First-principles data

crystal; symmetry; case; measured; functional; remark; result
MgFeSi4O10; P4/ncc; -; -; r2SCAN+U shifted to the HSE06 gap; -; "photon energy hν at the 1 per micron onset of direct absorption 5.52 eV; calculated excess of the optical onset over the energy gap 1.09 eV; photon energy hν at the 10 per micron onset of direct absorption 6.32 eV; direct-transition absorption coefficient α(589 nm) 0.00 per μm; ideal PCE at 0.5 μm absorber thickness (direct transitions only) 0.0 %"
Ti6ZnSb2; P-62m, No. 189; -; -; PET-OMAD-S (machine-learned potential); -; atomic volume 17.5 Å^3/atom
La2Pd4AuSn3; P-4m2, No. 115; -; -; r2SCAN meta-GGA; -; "Pd–Sn nearest-neighbor distance 2.58 angstrom; Pd–Au nearest-neighbor distance 2.70 angstrom; La–Pd nearest-neighbor distance 3.43 angstrom"
KSnAs; P6_3mc, No. 186; -; -; r2SCAN and r2SCAN+rVV10; signs depend on the cell's orientation; "electro-optic coefficient r33 5.97 pm/V; electro-optic coefficient r51 0.79 pm/V; electro-optic coefficient r13 -0.34 pm/V"
Zr2AsP; R3m, No. 160; -; -; r2SCAN meta-GGA; -; atomic volume 19.5 Å^3/atom
Cd5SSe2Te2; R3m, No. 160; lattice fixed to that of Hg5SSe2Te2; -; M05; -; calculated min. direct gap 1.974 eV
Ni4GaSn2Sb; I4/mmm, No. 139; -; -; r2SCAN meta-GGA; -; N(E) within ~0.2 eV of E_F 0.638 states/eV per atom
FeP4; C2221; -; -; r2SCAN meta-GGA; -; "BTE-calculated LTC along the a axis at 300 K using r2SCAN 40.28 W/(m K); lattice thermal conductivity along the b axis at 300 K (BTE, r2SCAN) 34.89 W/(m K); phonon thermal conductivity along the c axis at 300 K from r2SCAN Boltzmann transport calculations 31.31 W/(m K); MFP below which phonons contribute 50% of κ_lat at 300 K (r²SCAN, BTE) 67.0 nm; isotropic average of the lattice thermal conductivity tensor at 300 K without isotopic disorder (phonon Boltzmann equation, r2SCAN meta-GGA) 35.77 W/(m K); four-phonon (4ph) share of scattering among the phonons responsible for heat transport at 300 K from the Peierls–Boltzmann equation in r2SCAN 3.7 %"
osmium(VIII) oxide; C2/c, No. 15; -; formation enthalpy -93.4 kcal/mol (yellow, c II, 298 K); MS2; -; ΔE_f -0.90 eV atom⁻¹
shandite-type Ni3Sn2S2; R-3m, No. 166; -; resistivity 40 μΩ cm (polycrystal, 98% dense, 300 K, Linseis LSR3-800); PBEsol + SOC; -; ρ(300 K) 43.0 μΩ-cm
Au3ScO6; P-1, No. 2; -; -; r2SCAN meta-GGA; -; ΔE_f -1.09 eV atom⁻¹
Heusler Co2TiSn; Fm-3m; -; density 8.49 g/cm³ (AlCu2Mn type, X-ray density); r2SCAN meta-GGA; -; "density 8.50 g/cm³; signed distance to the hull of all other phases (positive above) -68 meV per atom; cohesive energy (E_coh) 4.72 eV atom⁻¹; density of states at the Fermi level 0.21 per eV per atom"
Sr4CdHgAs4; Cm, No. 8; biaxially strained by -1% in the (001) plane; -; HSE06 hybrid DFT; -; "calculated min. direct gap 0.873 eV; ΔE vs. the undeformed cell 1.609 meV per atom; mean in-plane stress (negative in compression) -0.899 GPa"
Pt5InP; P4/mmm, No. 123; positive charge carriers (holes); -; HSE06 + SOC; -; "Seebeck coefficient at 900 K and a carrier concentration of 1e+18 cm⁻³ -3 μV/K; Seebeck coefficient at 900 K and a carrier concentration of 1e+19 cm⁻³ -3 μV/K; Seebeck coefficient at 900 K and a carrier concentration of 1e+20 cm⁻³ -2 μV/K; Seebeck coefficient at 900 K and a carrier concentration of 1e+21 cm⁻³ 5 μV/K"
In2BiAs; I-42d, No. 122; -; -; r2SCAN+rVV10; -; net magnetic moment μ 0.00 μB/atom
Mn2SnF8; C2/m, No. 12; -; -; r2SCAN+U; -; "3d orbital population per Mn atom (occupied states) 5.1; centroid of the occupied Mn 3d PDOS (E_VBM = 0) -1.64 eV; 5s orbital population per Sn atom (occupied states) 0.5; centroid of the occupied Sn 5s PDOS (E_VBM = 0) -8.42 eV; 5p orbital population per Sn atom (occupied states) 0.6; centroid of the occupied Sn 5p PDOS (E_VBM = 0) -5.99 eV"